Calculated properties

| compound | symmetry | functional | V/N [Å^3/atom] | experiment |
|---|---|---|---|---|
| NaBeAs | P6₃/mmc, #194 | AM05 | 18.8 | volume 18.85 Å³/atom (diffraction) |
| SrZn₂Bi₂ | I4/mmm, #139 | r2SCAN+rVV10 | 26.9 | - |
| ordered Si₀.₅Sn₀.₅ | P6̄m2, #187 | PBEsol | 26.8 | - |
| Cr₂GaGe | I4/mmm, #139 | r2SCAN | 14.8 | - |